First-principles data

Task: estimate the r2SCAN with HSE06 band edges result for a P-on-N substitution (P_N) in B1 yttrium nitride (in the growth regime where the defect forms most readily).
Answer: defect formation energy with EF halfway between the VBM and CBM 2.20 eV

Q: What does r2SCAN+rVV10 give for cobalt thiocyanate (Co(SCN)2) (No. 12)?
A: The atomic volume is 15.0 Å³ per atom.
Measurements on it find a volume of 16.72 Å³/atom (300 K, diffraction).

Task: estimate the HSE06 hybrid DFT result for Ba3La2(CO3)5F2 (No. 12).
Answer: calculated smallest valence-to-conduction band separation at the same k-point 6.45 eV and calculated band gap including spin-orbit coupling 6.37 eV

Q: What does r2SCAN meta-GGA give for Ca2Fe6O11 (No. 166)?
A: The stabilisation energy of the lowest-energy order found (collinear or non-collinear) with respect to the candidate's own magnetic order is 18.1 meV per magnetic atom, the non-collinear energy gain ΔE at fixed cell and atomic positions is 21.9 meV per magnetic atom, the spin-spin angle θij of the nearest noncollinear pair is 120 degrees, the energy gain of noncollinear order over the lowest collinear state is 17.7 meV per magnetic atom, the E(lowest coplanar or collinear) − E(noncoplanar) is 0.0 meV per magnetic atom and the energy of the FM state above the lowest magnetic order (collinear or noncollinear) is 433 meV per magnetic atom.

Task: estimate the r2SCAN+U result for CuIr2O6 (No. 150).
Answer: magnetic moment 0.26 μB per atom

Task: estimate the r2SCAN meta-GGA result for Sr3Ga2O6 (No. 139).
Answer: E_f -2.65 eV atom⁻¹

Q: What does r2SCAN+rVV10 give for Rb4PaPu3S8 (No. 166)?
A: The electronic density of states N(EF) with SO coupling is 0.67 per eV per atom.

Q: What does r2SCAN meta-GGA give for Nb2Ru3Pd3 (No. 47)?
A: The R(450 nm) is 66 %, the R(550 nm) is 64 %, the R(633 nm) is 65 % and the R(650 nm) is 66 %.

Q: What does HSE06 hybrid DFT give for HfSeH2 (R3m)?
A: The lowest q = 0 optical phonon frequency ν_opt (minus sign if imaginary) is 173.0 1/cm.

Q: What does TASK give for AlSiO3 (No. 162) ([1-100] axis strained uniaxially by +2%)?
A: The directionally averaged hole effective mass (harmonic mean) is 0.886 m_e.

Task: estimate the vdW-DF-cx result for sursassite Mn2Al3Si3O11(OH)3.
Answer: a-axis length 8.657 Å, b-axis length 5.764 Å, cell length c 9.673 Å and lattice parameter β 109.09 degrees

Task: estimate the r2SCAN meta-GGA result for the B-Ga pair (B_Si–Ga_Si) in silicon-I.
Answer: trap level Et − Ev (-/0) 0.12 eV and trap level Et − Ev (2-/-) 0.33 eV

Q: What does r2SCAN + spin-orbit coupling give for holes in Cu2In2TeS3 (C2) (remark: The undoped crystal's own electrons and holes change the coefficient by 10 μV/K or more up to 10¹⁹ per cm³ at 600 K and up to 10²⁰ at 900 K, and the second set's often at heavier doping and lower temperature too. Those values, of which some even have their sign reversed, hang on the gap, and on giving electrons and holes the same relaxation time. r2SCAN usually makes a gap too narrow. HSE06 gives these bands a gap of 1.01 eV)?
A: The Seebeck coefficient (1e+18 cm⁻³ doping, 900 K) is -120 μV K⁻¹, the Seebeck coefficient (1e+19 cm⁻³ doping, 900 K) is 55 μV K⁻¹, the Seebeck coefficient (1e+20 cm⁻³ doping, 900 K) is 339 μV K⁻¹ and the Seebeck coefficient (1e+21 cm⁻³ doping, 900 K) is 172 μV K⁻¹.

Q: What does r2SCAN+rVV10 with HSE06 band edges give for rhombohedral NaRhO2(0001) grown on rhombohedral MoS2(0001)?
A: The valence band lineup (NaRhO2 measured from MoS2) is -0.00465 eV and the conduction band lineup (NaRhO2 measured from MoS2) is 1.83 eV.

Q: What does r2SCAN meta-GGA give for Ba2Pt2In3 (C2/m)?
A: The N(EF) is 0.54 per eV per atom.

Task: estimate the r2SCAN meta-GGA result for WCrRuPt (Pmmm).
Answer: magnitude of the Cr spin magnetic moment with spin-orbit coupling 2.08 μ_B

Q: What does r2SCAN meta-GGA give for Ba5Ga2Bi (No. 140)?
A: The resistivity × MFP, worst axis is 154 ×10⁻¹⁶ Ω m² and the current spin polarization is 7 %.

Q: What does r2SCAN with HSE06 band edges give for an O-on-As substitution (O_As) in BeZnGe2As4 (No. 82)?
A: The ZPL of the conduction-band-to-defect transition (initial charge state 0) is 0.90 eV, the reorganization energy for electron capture by the q = 0 defect is 0.43 eV, the ⟨ħω⟩ (e⁻ capture, initial q = 0) is 25 meV, the lower-bound estimate of the Huang–Rhys parameter S for electron trapping in charge state 0 is 17.2, the classical electron capture barrier ΔEb (initial charge 0) is 0.13 eV and the photoluminescence peak energy for radiative recombination of a conduction-band electron with the defect in charge state 0 is 0.47 eV.

Q: What does HSE06 hybrid DFT give for Al substituting for Zn in La6CoZn2 (P-62m) (1 in 6)?
A: The D(E) averaged from about 0.4 eV below to about 0.4 eV above EF is 0.963 states/eV per atom.

Task: estimate the r2SCAN+D3(BJ)-ATM result for cadmium stannate (Cd2SnO4) (No. 12).
Answer: E_f -1.49 eV atom⁻¹

Task: estimate the PET-OMat-S (machine-learned potential) result for Ba2Ga4Te3Se5 (Pm).
Answer: Voigt–Reuss–Hill shear modulus 13.16 GPa, Young's modulus (Voigt–Reuss–Hill average) 33.07 GPa, maximum zone-centre vibrational frequency of the computational cell 256.9 1/cm, mixing energy relative to BaGa2Te4 and BaGa2Se4 in the Cccm structure 8.090 meV atom⁻¹, polycrystalline Poisson's ratio ν (Hill average) 0.257 and longitudinal acoustic velocity (polycrystalline average) 2.893 km/s

Task: estimate the r2SCAN + spin-orbit coupling result for electrons in the conduction band of strontium magnesium fluoride (SrMgF4) (No. 36).
Answer: maximum PF/τ at 300 K 3.1 ×10¹⁰ W/(m K² s), maximum PF/τ at 600 K 8.7 ×10¹⁰ W/(m K² s) and maximum PF/τ at 900 K 16 ×10¹⁰ W/(m K² s)

Task: estimate the r2SCAN+rVV10 result for a-Ga–Si–In–Zn–O (23.6 at.% Ga, 9.3 at.% Si, 3.1 at.% In, 2.7 at.% Zn and 61.3 at.% O) (remark: a learned potential made the glass).
Answer: specific heat capacity in the harmonic approximation at 100 K 0.213 J/(g K), specific heat capacity in the harmonic approximation at 150 K 0.317 J/(g K), specific heat capacity in the harmonic approximation at 200 K 0.399 J/(g K), specific heat capacity in the harmonic approximation at 250 K 0.463 J/(g K), specific heat capacity in the harmonic approximation at 300 K 0.514 J/(g K) and specific heat capacity in the harmonic approximation at 400 K 0.583 J/(g K)

Q: What does r2SCAN+rVV10 with HSE06 band edges give for fcc Al(110)/monoclinic VS4(010) (remark: this method failed a lab check: a barrier's change between two metals on one substrate)?
A: The n-type Schottky barrier height is 0.998 eV and the p-type Schottky barrier height is 0.561 eV.